Within DFT (PBE), CaCu5-type ThFe5 is found to have a mass density of 9.48 g/cm^3, a decomposition energy (negative if stable) of -7 meV/atom, a cohesion energy of 5.19 eV per atom and a DOS at the Fermi level of 1.14 per eV per atom. Within DFT (PBEsol), YScInN3 (space group I4mm) is found to have an enthalpy of formation of -1.23 eV per atom. Within DFT-LDA, Mg6BiAs3 (magnesium bismuth arsenide) (space group Cm) is found to have a cell volume per atom of 22.0 A^3/atom. Within MACE-MPA-0+D3(BJ) (machine-learned potential), a 2D sheet of PbSnI6 (lead tin iodide) (space group R3) (layer number N = 1) is found to have a cleavage energy of 0.19 J/m^2. BeMoN2 (space group P63/mmc) was studied in r2SCAN meta-GGA, where its mass density equals 6.68 g/cm^3 and its cohesion energy equals 5.49 eV per atom. Within r2SCAN meta-GGA, CuFeON(CN)5 (space group I4mm) is found to have a largest local moment of 0.73 μB, a magnetization of 0.00 T and an E(lowest non-FM order) − E(FM) of -1 meV per magnetic atom. Within r²SCAN+rVV10, Rb3(CO3)F (space group R3m) is found to have a cell volume per atom of 18.3 A^3/atom. Experiment gives Rb3(CO3)F (R-3c) a volume of 18.92 Å³/atom (diffraction). Within HSE06 hybrid DFT, SrAlPbH (space group P3m1) is found to have a calculated E_g (direct) of 1.05 eV and a mass density of 5.83 g/cm^3. A sheet of HfSSe (space group P21/m) (1 layer) was studied in PW91 (remark: doubtful: it includes the strain energy of another functional's geometry), where its cleavage energy equals -0.01 J/m^2. Within r²SCAN+rVV10, TlSc(SO4)2 (space group P-3m1) (remark: without LO-TO splitting) is found to have a top zone-centre optical mode of 1285 cm^-1. Within PET-OMAD-S (machine-learned potential), AlB2-type titanium diboride (remark: without LO-TO splitting) is found to have a top zone-centre optical mode of 887 cm^-1. Within DFT (PBE), YSbO4 (space group Cmmm) (at 7.5 GPa) is found to have a cell volume per atom of 13.0 A^3/atom.